Simulation summary

HISS+SOC predicts that CsRbNiC2 in P-6m2 has a calculated smallest direct gap of 1.878 eV, a shear modulus (Hill average) of 12.53 GPa, a Young's modulus (Hill average) of 33.30 GPa and a Poisson's ratio (Hill average) of 0.328.
r2SCAN with hybrid band edges gives the 4H-SiC/a-Hf0.8Al0.2O1.9 interface (remark: a learned potential made the glass) a hole barrier of 2.17 eV.
r²SCAN predicts that Zr3Ni3Sb4 in #220 has an electrons per atom (filled shells, Sb 5p) of 3.7 and a band centre from the valence band top (filled shells, Sb 5p) of -3.43 eV.
r2SCAN+rVV10 predicts that GaPSe4 in #82 has an electron mass (in the ab plane) of 0.78 m_e and an electron mass (along c) of 0.55 m_e.
r²SCAN gives HfAuGa in #216 an electrons per atom (filled shells, Ga 4p) of 2.7 and a band centre from the valence band top (filled shells, Ga 4p) of -2.40 eV.
r2SCANh gives Rh2TeO6 in #58 a volume of 10.7 Å³/atom.
r²SCAN gives Pb8Zn(BO3)6 in #148 a shear modulus of 13.0 GPa, a Young's modulus of 35.8 GPa, a Poisson ratio of 0.37, a density of 7.11 g/cm³, a hydrostatic bulk modulus of 47.6 GPa and a universal anisotropy index of 1.8.
r²SCAN predicts that La2MnCuAs2O2 in #115 has a field gradient Vzz (La) of 8.07 ×10²¹ V/m², a field gradient's asymmetry (La) of 0.13, a quadrupole coupling size (La) of 40.2 MHz, a highest NQR line (La) of 8.60 MHz, a field gradient Vzz (Mn) of 1.87 ×10²¹ V/m² and a field gradient's asymmetry (Mn) of 0.00.
PBE0 predicts that BeAlSiO4(OH) in #14 has a static permittivity of 6.5. In experiments on BeAlSiO4(OH) (P21/c), the static permittivity is 6.64 (a mean over directions, by parallel-plate capacitance, on a single crystal).
r2SCAN+rVV10 gives Rb4Sn3Cl10 in #139 an energy above hull of 69 meV/atom, a cohesive energy of 3.27 eV/atom, a density of 3.03 g/cm³ and a formation energy with spin-orbit coupling of -1.690 eV/atom.
r²SCAN predicts that Ag4Au3Zn in C2/m has an absorption of a small sphere in water (400 to 700 nm) of 33 μm²/μm³ and an absorption of a small sphere in water (700 to 1350 nm) of 1.4 μm²/μm³.
RPA+ on r2SCAN's orbitals predicts that diffusion of interstitial Cl in zinc-blende BAs (q = -1) (remark: r2SCAN's gap at that k-point is only 0.41 eV in one structure, and the RPA is unsure at small gaps; this method missed its lab check) has a migration barrier (in all three dimensions) of 1.69 eV.